[r2SCAN] GaRbCs2O3 [C2/m, No. 12]: electric field gradient V_zz at Rb = -2.64 ×10²¹ V/m², EFG asymmetry parameter η at the Rb site = 0.00, magnitude of the Rb quadrupole coupling constant = 8.52 MHz, highest zero-field quadrupole resonance frequency of the Rb nuclei = 4.26 MHz, electric field gradient V_zz at Ga = 8.49 ×10²¹ V/m², EFG asymmetry parameter η at the Ga site = 0.19
[PBEsol] orthorhombic perovskite ZrCaO3, [010] axis strained uniaxially by -1.6%: calculated E_g = 4.0 eV
[r2SCAN] CdGeO3 perovskite [Pnma, No. 62]: calculated E_g = 1.9 eV
[r2SCAN + SOC] Al3Ho [Pm-3m, No. 221] (remark: The undoped crystal's own electrons and holes change the coefficient by 10 μV/K or more up to 10²¹ per cm³ at 300 K, up to 10²¹ at 600 K and up to 10²¹ at 900 K, and the second set's often at heavier doping and lower temperature too. Those values, of which some even have their sign reversed, hang on the overlap, and on giving electrons and holes the same relaxation time. r2SCAN can close a real gap. In the DFT code and without spin-orbit coupling, HSE06 gives these bands no gap): intrinsic Seebeck coefficient at 300 K with DOS scattering = 2 μV/K, intrinsic Seebeck coefficient at 600 K with DOS scattering = 1 μV/K, intrinsic Seebeck coefficient at 900 K with DOS scattering = 0 μV/K
[r2SCAN with HSE06's shift] non-crystalline Ti-Nb-Si-Al-O (cation ratio Ti:Nb:Si:Al = 38:29:17:16) (remark: a learned potential made the glass): calculated Tauc bandgap E_g = 4.17 eV, refractive index at 633 nm = 2.060
[r2SCAN] CuGd3O6 [P-1, No. 2], (110) surface plane, d_slab = 11.8 Å: surface IP = 5.7 eV
[RPBE] jamesonite FePb4Sb6S14 (remark: it relaxed far from the starting structure): V/N = 30 Å3/atom; vs measured: volume 24.14 Å³/atom (diffraction)
[r2SCAN] NiCo2W [I4/mmm, No. 139]: reflectivity for light of wavelength 450 nm = 62 %, reflectivity for light of wavelength 550 nm = 58 %, reflectivity for light of wavelength 633 nm = 55 %, reflectivity for light of wavelength 650 nm = 55 %